When RbMnBr3 (CsNiCl3 type, P63/mmc) is measured, the ordered moment is 3.6 μB (for Mn, extrapolated to 0 K, neutron diffraction). We ran r2SCAN+U on RbMnBr3 (space group Cmcm) and found that its largest atomic magnetic moment is 4.58 μB, its μ0M is 0.00 T and its energy of the lowest non-ferromagnetic order relative to the ferromagnetic state is -8.2 meV per magnetic atom. We ran LDA on half-Heusler LuPdSb (remark: without LO-TO splitting) and found that its highest Γ-point phonon frequency is 168 cm^-1. When NaRhGe (space group Pnma) is calculated with r²SCAN, the calculated band gap is 0.00 eV. We ran PBEsol on BeWO4 (space group F-43m) and found that its lowest Γ-point phonon frequency excluding acoustic modes (imaginary reported as negative) is 32.72 cm^-1, its average ε∞ is 2.457, its directionally averaged long-wavelength refractive index is 1.567 and its birefringence n∥ − n⊥ relative to the optic axis is 0.000. We ran PBEsol on YScGaN3 (space group P3m1) and found that its static dielectric constant κ is 50.3. When Na2ZrMoO6 (space group R3) is calculated with PBE, the static dielectric constant κ is 65.0. Experiment gives IrO2 (P42/mnm) a resistivity of 28 μΩ cm (rutile, single crystal, in the basal plane, 300 K, resistivity) and a resistivity of 49 μΩ cm (rutile, single crystal, along c, 300 K, resistivity). We ran PBEsol on IrO2 (space group P42/mnm) and found that its ab-plane electron-phonon resistivity at 300 K is 6.949 micro-ohm cm, its phonon-induced electrical resistivity in the c direction at 300 K is 11.32 micro-ohm cm, its dimensionless electron–phonon coupling λel-ph is 0.156 and its electron MFP at 300 K is 16.30 nm. When UPtSi (space group Pnma) is calculated with PBE, the calculated density is 13.68 g/cm^3, the formation energy with respect to competing phases is 16 meV atom⁻¹, the crystal binding energy relative to isolated atoms is 6.17 eV/atom and the Fermi-level density of states is 1.45 per eV per atom. We ran PET-OMat-S (machine-learned potential) on HgBeS2 (space group P3m1) (remark: without LO-TO splitting) and found that its highest Γ-point phonon frequency is 580 cm^-1. Experiment gives AgGaP2Se6 (β, trigonal) a band gap of 1.91 eV. When AgGaP2Se6 (space group P-31c) is calculated with HSE06, the calculated band gap is 1.36 eV. We ran r2SCAN+rVV10 on Fe2PdAs2Se4 (space group P21/c) and found that its formation energy per atom is -0.25 eV/atom. When Zr2P3S (space group P4mm) is calculated with PBEsol with the coupling to phonons, the Sommerfeld constant γ is 4.74 mJ/(mol K²). We ran PBEsol on γ-TiAl (space group P4/mmm) (at 20 GPa) and found that its resistivity–mean free path product in the basal plane is 7.067 10⁻¹⁶ Ω m² and its ρλ product along [001] is 9.235 10⁻¹⁶ Ω m². We ran r²SCAN on K3TlF4 (space group Fmm2) and found that its calculated density is 4.20 g/cm^3 and its formation energy with respect to competing phases is 14 meV atom⁻¹. When L12 ScAl3 (lattice fixed to that of ScGa3) is calculated with WC, the calculated band gap is 0.00 eV. We ran G0W0 from HSE06 on Ca2ThS3 (space group P63/mmc) (start: HSE06) and found that its minimum direct G0W0 band gap (HSE06 starting point) is 0.42 eV and its minimum direct gap minus fundamental gap (G0W0 on HSE06) is 0.00 eV. Experimentally, AlAs (F-43m) at ambient pressure has a smallest direct gap of 3.0 eV (298 K). We ran r²SCAN on zinc-blende AlAs (space group F-43m) (external pressure of 2 GPa) and found that its calculated lowest direct bandgap is 2.833 eV. When Al2NP (space group P3m1) ((0001) in-plane biaxial strain of -2%) is calculated with PBEsol, the lowest Γ-point phonon frequency excluding acoustic modes (imaginary reported as negative) is 143.4 cm^-1. When SrF2 (Fm-3m) is measured, the thermal conductivity is 8 W/(m K) (undoped). When unstrained SrF2 (Fm-3m) is measured, the thermal conductivity is 8.07 W/(m K) (single crystal, 300 K). When unstrained SrF2 (cubic, Fm-3m) is measured, the thermal conductivity is 8.3 W/(m K) (single crystal, 300 K). When cubic SrF2 (space group Fm-3m) (-3.6% biaxial strain in the (001) plane) is calculated with PET-OMat-S (machine-learned potential), the average lattice thermal conductivity at 300 K is 10.18 W/(m·K), the lattice thermal conductivity κ⊥ (normal to c) at 300 K is 9.748 W/(m·K), the κL,c(300 K) is 11.03 W/(m·K) and the isotopically pure lattice thermal conductivity κ_pure at 300 K, averaged over x, y and z is 10.19 W/(m·K). Experiment gives BaTiO3 (tetragonal, P4mm) a smallest direct gap of 3.13 eV (single crystal, 298 K, from k^2 extrapolation, optical absorption edge). We ran HSE06 on rhombohedral BaTiO3 (space group R3m) and found that its calculated min. direct gap is 4.33 eV. When KZnSn (space group P4/nmm) is calculated with r²SCAN, the formation energy per atom is -0.15 eV/atom. Experiment gives NaOH (P21/m) a volume of 10.98 Å³/atom (diffraction). When NaOH (space group R3m) is calculated with PBE0, the atomic volume is 11.7 Å^3/atom. Experimentally, Ca3(PO4)2 (phase not stated) has a density of 3.14 g/cm³ (amorphous powder) and a cohesive energy of 7278 kJ/mol, or 5.8024 eV per atom (298 K, enthalpy of atomisation at 298.15 K). We ran r²SCAN on Ca3(PO4)2 (space group R-3) and found that its calculated density is 3.48 g/cm^3, its formation energy with respect to competing phases is 15 meV atom⁻¹ and its crystal binding energy relative to isolated atoms is 5.87 eV/atom. We ran r²SCAN on NaFe3Pd4 (space group Pmmm) and found that its largest atomic magnetic moment is 3.39 μB, its μ0M is 1.10 T and its absolute spin polarisation at the Fermi level is 67 %.